First-principles data

r2SCAN meta-GGA run on KEu2Si4O10F (P21/c) finished: V/N = 14.4 A^3/atom; vs experiment: volume = 14.60 Å³/atom (diffraction)
r2SCAN meta-GGA run on Ti7BeB8C2 (P-3m1) finished: E_form = -0.96 eV atom⁻¹
r2SCAN+rVV10 with HSE06 band edges run on 1L-GaTe in contact with Al(111) (remark: this method failed a lab check: a barrier's change between two contacts, against spectra) finished: barrier height Φ_Bn = 0.561 eV, barrier height Φ_Bp = 1.56 eV
r2SCAN+rVV10 run on C14H13NO5 (P-1) finished: 2p-projected electron count per C site in the occupied bands = 2.7, VBM-referenced center of mass of the occupied C 2p partial DOS = -4.49 eV, 1s-projected electron count per H site in the occupied bands = 0.7, VBM-referenced center of mass of the occupied H 1s partial DOS = -5.36 eV, 2p-projected electron count per O site in the occupied bands = 4.6, VBM-referenced center of mass of the occupied O 2p partial DOS = -3.30 eV
r2SCAN meta-GGA run on Sr3Ru4Sn4 (I-43m) finished: second-order elastic constant C11 = 137 GPa, second-order elastic constant C12 = 66.0 GPa, second-order elastic constant C44 = 41.6 GPa
r2SCAN+U+rVV10 run on Pb3VBr8 (R-3m) finished: energy above the convex hull = 54 meV/atom, crystal density = 5.46 g/cm^3, formation energy with SOC = -0.969 eV atom⁻¹
r2SCAN meta-GGA run on Cu15Al4Sn (P4/mmm) finished: L* = 80, CIELAB a* = 10, CIE 1976 b* coordinate = 3, C*_ab = 10
r2SCAN meta-GGA run on Y4GePS2 (P2/m) finished: K_0 = 84 GPa
SevenNet-l3i5 (machine-learned potential) run on Mg4CdZnO6 (Pm) finished: E_form = -2.09 eV atom⁻¹
a dielectric-dependent hybrid + spin-orbit coupling run on LaGaO3–La0.5Bi0.5GaO3 heterointerface, coherently strained to (001)-oriented La0.5Y0.5ScO3 (remark: this method failed a lab check: barrier for electrons) finished: conduction band offset of La0.5Bi0.5GaO3 with respect to LaGaO3 = -0.681 eV
CCSD(T) embedded in RPA+ run on Si3N4, B migration by the interstitial mechanism, β-phase, charge -1 (remark: this method missed its lab check) finished: barrier height for migration in the [0 0 1] direction = 0.95 eV
MACE-MPA-0 (machine-learned potential) run on SrCaAuAg (F-43m) finished: softest optical mode frequency at q = 0 (negative if unstable) = 41.43 1/cm
DFT (PBEsol) run on L12 Pt3Sn(111) finished: surface energy per unit area = 1.48 J/m^2
r2SCAN meta-GGA run on BaAu11Zn (C2/m), Au-site In (next to 8 Au and 2 Zn), 4.55% In substitution finished: a-axis length = 5.542 Å, unit-cell parameter b = 12.95 Å, lattice parameter c = 7.449 Å, avg. dopant–NN distance (10 neighbors) = 2.889 Å, relative change in mean atomic volume = 1.573 %
r2SCAN meta-GGA run on Sr2MgCu4Ge3 (P-4m2) finished: 3d-projected electron count per Cu site in the occupied bands = 9.8, mean energy of the filled copper 3d states measured from the Fermi level = -3.25 eV, 4s-projected electron count per Ge site in the occupied bands = 1.6, mean energy of the filled germanium 4s states measured from the Fermi level = -8.55 eV, 4p-projected electron count per Ge site in the occupied bands = 3.7, mean energy of the filled germanium 4p states measured from the Fermi level = -2.62 eV
dielectric-dependent PBE0 run on a-Hf0.9La0.1O1.95 gate dielectric on GaAs (remark: a learned potential made the glass; this method failed its lab check) finished: calculated dielectric film band gap (E_g) = 6.077 eV
r2SCAN meta-GGA run on SrNi2Sn2 (Fddd) finished: Re(ε) at 633 nm = -3.3, dielectric loss factor ε″ at 633 nm wavelength = 9.5
r2SCAN+rVV10 run on amorphous Si55Ge27Mg18 oxide (remark: a learned potential made the glass) finished: mass per unit volume = 2.906 g/cm^3, elastic modulus = 66.475 GPa, mean number of nearest neighbours around a cation = 4.131, bond length (mean) = 1.734 Å, formation energy relative to the pure elements = -2.598 eV atom⁻¹
r2SCAN meta-GGA run on TmPdSn (Pnma) finished: ħω_p = 3.96 eV, Fermi velocity v_F (rms) = 5.77 ×10⁵ m/s, ρλ = 18.9 ×10⁻¹⁶ Ω m², ω_p,min = 3.56 eV, maximum plasma frequency = 4.45 eV, ρ_0λ along the best axis = 14.8 ×10⁻¹⁶ Ω m²
PBEsol+D3(BJ) run on MgZnSeTe (R3m) finished: average electron effective mass = 0.13 m₀
r2SCAN + spin-orbit coupling run on Cu2ZrTeS2 (C2/m), electrons (remark: The undoped crystal's own electrons and holes change the coefficient by 10 μV/K or more up to 10¹⁸ per cm³ at 300 K, up to 10¹⁹ at 600 K and up to 10²⁰ at 900 K, and the second set's often at heavier doping and lower temperature too. Those values, of which some even have their sign reversed, hang on the gap, and on giving electrons and holes the same relaxation time. r2SCAN usually makes a gap too narrow. HSE06 gives these bands a gap of 0.65 eV) finished: absolute Seebeck coefficient S(T = 300 K) at doping level N = 1e+18 cm⁻³ = -434 μV K⁻¹, absolute Seebeck coefficient S(T = 300 K) at doping level N = 1e+19 cm⁻³ = -284 μV K⁻¹, absolute Seebeck coefficient S(T = 300 K) at doping level N = 1e+20 cm⁻³ = -117 μV K⁻¹, absolute Seebeck coefficient S(T = 300 K) at doping level N = 1e+21 cm⁻³ = -11 μV K⁻¹
r2SCAN+U run on CaU3Ti8O24 (P-1) finished: total spin moment M_spin with spin–orbit coupling (SOC) = 3.76 μB per formula unit
r2SCAN with HSE06 band edges run on Ga2AlN3 (Imm2), Al vacancy finished: free-to-bound emission linewidth at room temperature (electron capture in charge state 0) = 0.39 eV
SOGGA run on PbRu2O6 (P-31m), at the lattice parameters of PbMn2O6 finished: density of states within about 0.2 eV of the Fermi energy = 0.634 states/eV per atom